Calculated properties

crystal  symmetry  system  expt.  functional  remark  result
triclinic C12H17NOZn  P-1, No. 2  -  -  r2SCAN+rVV10  -  magnitude of CQ(Zn) 50.0 MHz; maximum zinc nuclear quadrupole resonance (NQR) frequency 14.7 MHz; electric field gradient Vzz at O -12.6 ×10²¹ V/m²; oxygen electric field gradient (EFG) asymmetry parameter 0.88; magnitude of CQ(O) 7.81 MHz; maximum oxygen nuclear quadrupole resonance (NQR) frequency 2.11 MHz
akimotoite (magnesium metasilicate)  -  -  shear modulus 132 GPa (single crystal, Brillouin spectroscopy at room conditions); MgSiO3 (phase not stated): Young's modulus 90 GPa (ceramic)  DFT (r2SCAN)  -  G 134 GPa; tensile modulus 333 GPa
LaGaAl2  Amm2  -  -  DFT (r2SCAN)  -  theoretical energy band gap 0.00 eV
trigonal NaPbCuF6  P312, No. 149  -  -  DFT (r2SCAN)  -  conduction-band effective mass 5.60 m0
NbCoPb  F-43m  -  -  TASK  -  theoretical direct band gap 1.642 eV
ZrMo2O8  Pmn21  -  -  DFT (r2SCAN)  -  average self-force constant of Zr 321 N/m; average self-force constant of Mo 953 N/m; average self-force constant of O 260 N/m
Ca2RhSb2  C2/m  -  -  r2SCAN+rVV10  -  number of electrons in occupied 4d states per Rh atom 8.7; EF-referenced center of mass of the occupied Rh 4d partial DOS -2.35 eV; number of electrons in occupied 5s states per Sb atom 1.7; EF-referenced center of mass of the occupied Sb 5s partial DOS -9.94 eV; number of electrons in occupied 5p states per Sb atom 4.1; EF-referenced center of mass of the occupied Sb 5p partial DOS -3.25 eV
orthorhombic CuAg4Ga2  Cmmm, No. 65  -  -  DFT (r2SCAN)  -  absorptive part of the interband relative permittivity at 0.5 eV 46; absorptive part of the interband relative permittivity at 0.75 eV 41; absorptive part of the interband relative permittivity at 1 eV 33; absorptive part of the interband relative permittivity at 1.25 eV 31; absorptive part of the interband relative permittivity at 1.5 eV 26; absorptive part of the interband relative permittivity at 2 eV 19
tetragonal La4Pd2Zn2BC  I4/mmm, No. 139  -  -  MACE-MPA-0 (machine-learned potential)  without LO-TO splitting  highest-frequency Γ mode without LO–TO splitting 653 cm⁻¹
hexagonal Zr5SnSb3  P63/mcm, No. 193  Mössbauer signal from 121Sb nuclei  -  DFT (r2SCAN)  -  Sb Mössbauer isomer shift with respect to InSb 1.85 mm/s; Sb quadrupole interaction eQV_zz -0.89 mm/s; electric field gradient Vzz at Sb 2.04 ×10²¹ V/m²; antimony electric field gradient (EFG) asymmetry parameter 0.12
hexagonal TaPtCu  P-6m2, No. 187  -  -  DFT (PBEsol)  -  formation enthalpy -0.41 eV per atom
monoclinic In3GaN4  Cm, No. 8  H interstitial defect, in the growth that favours it most  -  r2SCAN with HSE06 band edges  -  defect formation energy with EF halfway between the VBM and CBM 0.38 eV
(1 0 0)-oriented tetragonal BeCu2Br4 surface  I-42m, No. 121  5.6 Å film  -  SCAN+rVV10  -  surface ionization potential (IP) 5.75 eV
Y2ScInN4  P4/mmm  -0.5% biaxial strain in the (001) plane  -  DFT (r2SCAN)  -  minimum optical phonon frequency ω_min at the Γ point (imaginary modes negative) -151.9 cm⁻¹
monoclinic NO2  P21/c  at 6 GPa  NO2 (P21/c) at ambient pressure: volume 13.54 Å³/atom (228 K, diffraction)  rVV10  -  cell volume per atom 10.3 A^3/atom
trigonal BaPtPuO6  P-31c, No. 163  -  -  DFT (r2SCAN)  -  fully spin-polarised energy range at the top of the valence band 0.23 eV; energy of the other spin channel's band edge above the conduction band minimum 0.63 eV
ZrTe5  Cmcm  holes  -  r2SCAN + SOC  The undoped crystal's own electrons and holes change the coefficient by 10 μV/K or more up to 10¹⁹ per cm³ at 300 K, up to 10²⁰ at 600 K and up to 10²⁰ at 900 K, and the second set's often at heavier doping and lower temperature too. Those values, of which some even have their sign reversed, hang on the gap, and on giving electrons and holes the same relaxation time. r2SCAN usually makes a gap too narrow. HSE06 gives these bands a gap of 0.07 eV  absolute Seebeck coefficient S(T = 300 K) at doping level N = 1e+19 cm⁻³ 119 uV/K; absolute Seebeck coefficient S(T = 300 K) at doping level N = 1e+20 cm⁻³ 83 uV/K
Nb9Fe2Ru  C2/m  +2% biaxial strain in the (001) plane  -  SevenNet-0 (machine-learned potential)  -  minimum optical phonon frequency ω_min at the Γ point (imaginary modes negative) 22.67 cm⁻¹
cubic hafnium(IV) nitride  -  -  -  strained cells' levels (r2SCAN, without spin-orbit coupling)  -  hole deformation potential 3.8 eV
tetragonal Rb2Sc2As2O  I4/mmm, No. 139  -  -  hybrid DFT (HSE06)  -  theoretical direct band gap 0.84 eV; theoretical Eg (with SOC) 0.72 eV; theoretical spin-orbit-corrected direct band-gap energy 0.74 eV
cubic V6GeSb  Pm-3, No. 200  -  -  DFT (r2SCAN)  -  unscreened Drude ħω_p 2.87 eV; energy of the lowest-lying plasmon 20.10 eV; LSPR quality factor −ε′/ε″ (λ = 633 nm) 0.08; opaque-surface solar absorptance α_sol 38 %; daylight transmission at 10 nm thickness 15 %; absorptive part ε2 of the interband dielectric function averaged from 800 to 2500 nm 46
C15H8F2O  Pmn21  -  -  r2SCAN+rVV10  -  theoretical direct band gap 2.82 eV
Y6Pd2O  P21/c  -  -  DFT (r2SCAN)  -  formation enthalpy -1.11 eV per atom
La2Bi2Ti3O12  Fmm2  -  -  DFT (r2SCAN)  -  elastic stiffness constant C44 72.9 GPa; elastic stiffness constant C55 77.2 GPa; elastic stiffness constant C66 47.6 GPa